Computed values

Sc<sub>2</sub>CrHfS<sub>6</sub> (space group No. 146) by DFT (r2SCAN) => average partial charge on scandium by Bader partitioning 1.88 e, average partial charge on chromium by Bader partitioning 1.30 e, average partial charge on hafnium by Bader partitioning 2.24 e, average partial charge on sulfur by Bader partitioning -1.22 e
LaVGe3 (space group P63/mmc) by DFT (r2SCAN) => √⟨u²⟩ per Cartesian component for La at 0 K 0.035 Å, √⟨u²⟩ per Cartesian component for V at 0 K 0.041 Å, √⟨u²⟩ per Cartesian component for Ge at 0 K 0.040 Å
L10 FePd by DFT (r2SCAN) => average DOS within approximately ±0.2 eV of the Fermi level 0.584 states/eV per atom, average Fermi velocity 5.292 10⁵ m/s, near-E<sub>F</sub> spin polarization -56.07 %, highest spin moment of any atom 3.183 μ_B [experiment: ordered moment = 3.01 μB (for Fe, extrapolated from room temperature to 0 K, by neutron diffraction)]
AuScO<sub>2</sub> (space group No. 166) by DFT (r2SCAN) => density 8.25 g/cm³, E<sub>hull</sub> (compound itself excluded from the hull) 15 meV/atom, energy of cohesion 5.69 eV/atom
Ru(0001)–ML WS<sub>2</sub> interface by r2SCAN+rVV10 with HSE06 band edges (remark: this method failed a lab check: a barrier's change between two contacts, against spectra) => Schottky barrier Φ<sub>n</sub> 0.711 eV, Schottky barrier Φ<sub>p</sub> 1.355 eV
Cs<sub>2</sub>HgPuBr<sub>6</sub> (space group No. 59) by r2SCAN+U => average volume per atom 47 Å³/atom
Pnma SnSe(100)/I-42d AgAlSe<sub>2</sub>(101) by r2SCAN+rVV10 with HSE06 band edges => ΔE<sub>v</sub> (SnSe relative to AgAlSe<sub>2</sub>) 0.39 eV, ΔE<sub>c</sub> (SnSe relative to AgAlSe<sub>2</sub>) -0.94 eV
ZrV<sub>6</sub>Ge<sub>6</sub> (space group No. 191) by DFT (r2SCAN) => incompressibility 162 GPa
Na<sub>2</sub>Li<sub>2</sub>SrP<sub>2</sub> (space group No. 166), Ni at the Li position, substituted fraction x = 1/14 by DFT (r2SCAN) => length of lattice vector a 4.417 Å, c-axis lattice parameter 25.73 Å, average distance from the dopant site to its 3 nearest neighbors 2.405 Å, volumetric strain based on volume per atom -0.729 %
MgAu<sub>2</sub>Sn(110) surface (space group No. 225), 9.5 Å slab by hybrid DFT (HSE06) => vacuum work function 4.3 eV
ThP<sub>2</sub>S<sub>6</sub> (space group No. 84) by r2SCAN + spin-orbit coupling => VB spin splitting 0.00 meV, linear spin-splitting coefficient for holes 0.00 eV Å, conduction-band spin splitting 0.00 meV, SOC-induced spin-splitting parameter α (conduction band) 0.00 eV Å
C<sub>10</sub>H<sub>6</sub>CoN<sub>6</sub>NaO<sub>8</sub> (space group No. 2) by r2SCAN+rVV10 => F<sub>vib</sub>(50 K) 164 meV/atom, F<sub>vib</sub>(100 K) 162 meV/atom, F<sub>vib</sub>(200 K) 156 meV/atom, F<sub>vib</sub>(298 K) 146 meV/atom, F<sub>vib</sub>(600 K) 90 meV/atom, F<sub>vib</sub>(1000 K) -25 meV/atom